Simulation summary

According to HSE12s, face-centered cubic ruthenium metal has a calculated band gap of 0.00 eV. Measurements on Ru (hexagonal, P63/mmc) find a band gap of 0 eV (a metal, no gap).
According to r²SCANh, LaBiAl2O6 (lanthanum bismuth aluminum oxide) (R3) has a calculated band gap of 4.66 eV.
At the HSE12s level, calcium magnesium silicide (F-43m) shows a calculated band gap of 1.00 eV. When CaMgSi (Pnma) is measured, the band gap is 0.26 eV (photoemission).
According to DFT-HSE06, the (11-20) facet of Al4N2PAs (P3m1) (3.5 Å slab) has a calculated band gap of 3.43 eV.
According to DFT-HSE06, SrAuAs (strontium gold arsenide) (P-6m2) has a calculated band gap of 0.00 eV.
At the DFT-r2SCAN level, ZnPb3S2Se2 (R3m) shows a calculated band gap of 0.81 eV.
At the GW (G₀W₀@HSE06) level, CaGa2SnN4 (calcium gallium tin nitride) (I-42m) shows a calculated band gap of 2.63 eV.
At the DFT-HSE06 level, Na3Li2UO6 (C2/m) shows a calculated band gap of 0.37 eV.
According to DFT-HSE06, BeCaSi2O6 (C2/c) has a calculated band gap of 6.83 eV.
According to DFT-r2SCAN, Zr6GaTe2 (zirconium gallium telluride) (P-62m) has a calculated band gap of 0.00 eV.
According to DFT-r2SCAN, Sc4As2Se3 (C2/m) has a calculated band gap of 0.34 eV.
At the DFT-HSE06 level, BeGa2I4 (beryllium gallium iodide) (Cm) shows a calculated band gap of 2.76 eV.